## InBN₂ (P4̄m2, #115)
DFT-PBEsol results
lowest Γ-point phonon frequency excluding acoustic modes (imaginary reported as negative): 246.1 cm^-1

## CoNiIn₂ (P4/mmm, #123), -1.6% biaxial strain in the (001) plane
DFT-PBEsol results
lowest Γ-point phonon frequency excluding acoustic modes (imaginary reported as negative): 115.2 cm^-1

## WSi₃C₄ (P3m1, #156)
PET-OMAD-S (machine-learned potential) results
lowest Γ-point phonon frequency excluding acoustic modes (imaginary reported as negative): 84.87 cm^-1

## WMo₂C₃ (P6̄m2, #187)
PET-OMAD-S (machine-learned potential) results
lowest Γ-point phonon frequency excluding acoustic modes (imaginary reported as negative): 155.4 cm^-1

## white tin (Sn)
DFT-PBE results
lowest Γ-point phonon frequency excluding acoustic modes (imaginary reported as negative): 47.32 cm^-1

## hcp Hf (P6₃/mmc, #194), +6.75% shear strain between [1-100] and [11-20]
DFT-PBE results
lowest Γ-point phonon frequency excluding acoustic modes (imaginary reported as negative): 78.33 cm^-1

## zinc-blende CdTe (F-43m), +2.25% biaxial strain in the (111) plane
DFT-PBEsol results
lowest Γ-point phonon frequency excluding acoustic modes (imaginary reported as negative): 134.1 cm^-1
lattice thermal conductivity at 300 K, averaged over x, y and z: 6.073 W/mK
κ_L perpendicular to c at 300 K: 6.032 W/mK
κ_L along the c axis at 300 K: 6.154 W/mK
mean phonon thermal conductivity κ_ph at 300 K, excluding phonon-isotope scattering: 6.188 W/mK
experiment: unstrained CdTe (F-43m): thermal conductivity = 0.06 W/(cm K) (300 K), thermal conductivity = 0.06 W/(cm K) (298 K, approximate value); unstrained CdTe (sphalerite, F-43m): thermal conductivity = 5.85 W/(m K) (300 K)

## cubic K₃Sb (Fm3̄m, #225)
DFT-PBEsol results
lowest Γ-point phonon frequency excluding acoustic modes (imaginary reported as negative): 63.91 cm^-1
n_e − n_o: 0.000

## C (Fd3̄m, #227), +2% biaxial strain in the (001) plane
DFT-PBEsol results
lowest Γ-point phonon frequency excluding acoustic modes (imaginary reported as negative): 1255 cm^-1
lattice thermal conductivity at 300 K, averaged over x, y and z: 1983 W/mK
κ_L perpendicular to c at 300 K: 1983 W/mK
κ_L along the c axis at 300 K: 1984 W/mK
mean phonon thermal conductivity κ_ph at 300 K, excluding phonon-isotope scattering: 2780 W/mK
experiment: unstrained C (diamond, Fd-3m): thermal conductivity = 2000 W/(m K) (293 K), thermal conductivity = 2000 W/(m K) (type I)

## VMo2CrN4 (P-3m1)
MACE-MPA-0 (machine-learned potential) results
lowest Γ-point phonon frequency excluding acoustic modes (imaginary reported as negative): 122.6 cm^-1

## WTiN (Pmn2₁, #31)
DFT-r2SCAN results
lowest Γ-point phonon frequency excluding acoustic modes (imaginary reported as negative): 128.2 cm^-1

## Hf₂MoNbN₄ (I4̄m2, #119)
DFT-PBEsol results
lowest Γ-point phonon frequency excluding acoustic modes (imaginary reported as negative): -162.9 cm^-1

## LiPdGa₂ (Fm3̄m, #225)
DFT (LDA) results
lowest Γ-point phonon frequency excluding acoustic modes (imaginary reported as negative): 150.8 cm^-1

## HfW₃Al₂C₂ (P3m1, #156)
PET-OMat-S (machine-learned potential) results
lowest Γ-point phonon frequency excluding acoustic modes (imaginary reported as negative): 55.35 cm^-1

## In3P2As (I-4m2)
MACE-MPA-0 (machine-learned potential) results
lowest Γ-point phonon frequency excluding acoustic modes (imaginary reported as negative): 60.81 cm^-1

## ordered Ta₀.₅Nb₀.₅Mo (Cmm2, #35)
DFT-r2SCAN results
lowest Γ-point phonon frequency excluding acoustic modes (imaginary reported as negative): 97.70 cm^-1

## GeSiC2 (R3m), +2% biaxial strain in the (0001) plane
DFT-PBEsol results
lowest Γ-point phonon frequency excluding acoustic modes (imaginary reported as negative): 162.3 cm^-1
lattice thermal conductivity at 300 K, averaged over x, y and z: 144.1 W/mK
κ_L perpendicular to c at 300 K: 165.2 W/mK
mean phonon thermal conductivity κ_ph at 300 K, excluding phonon-isotope scattering: 183.8 W/mK

## ZnGeN₂ (R3̄m, #166), -1.2% biaxial strain in the (0001) plane
DFT-PBEsol results
lowest Γ-point phonon frequency excluding acoustic modes (imaginary reported as negative): 97.97 cm^-1
lattice thermal conductivity at 300 K, averaged over x, y and z: 7.628 W/mK
κ_L perpendicular to c at 300 K: 9.208 W/mK
κ_L along the c axis at 300 K: 4.468 W/mK
mean phonon thermal conductivity κ_ph at 300 K, excluding phonon-isotope scattering: 7.790 W/mK

## Ta₃Al₅ (P4/mmm, #123)
DFT-r2SCAN results
lowest Γ-point phonon frequency excluding acoustic modes (imaginary reported as negative): 96.28 cm^-1

## YGaN₂ (I4̄2d, #122)
DFT-PBEsol results
lowest Γ-point phonon frequency excluding acoustic modes (imaginary reported as negative): 165.2 cm^-1
ε_∞ (isotropic average): 7.372
isotropically averaged refractive index n(λ → ∞): 2.715
n_e − n_o: -0.220

## BaGaSnH (P3m1, #156)
DFT-PBEsol results
lowest Γ-point phonon frequency excluding acoustic modes (imaginary reported as negative): 94.84 cm^-1

## marcasite FeS₂, at 5 GPa
DFT-PBEsol results
lowest Γ-point phonon frequency excluding acoustic modes (imaginary reported as negative): 213.7 cm^-1
lattice thermal conductivity at 300 K, averaged over x, y and z: 82.71 W/mK
mean phonon thermal conductivity κ_ph at 300 K, excluding phonon-isotope scattering: 90.47 W/mK
experiment: FeS2 (Pa-3) at ambient pressure: thermal conductivity = 40 W/(m K) (polycrystal, 300 K)

## ZrC₂O₆ (C222, #21)
MACE-MPA-0 (machine-learned potential) results
lowest Γ-point phonon frequency excluding acoustic modes (imaginary reported as negative): 36.80 cm^-1

## ordered Sn₀.₅Ge₀.₅O₂ (Cmmm, #65), -1.2% uniaxial strain along [010]
PET-OMat-S (machine-learned potential) results
lowest Γ-point phonon frequency excluding acoustic modes (imaginary reported as negative): 99.09 cm^-1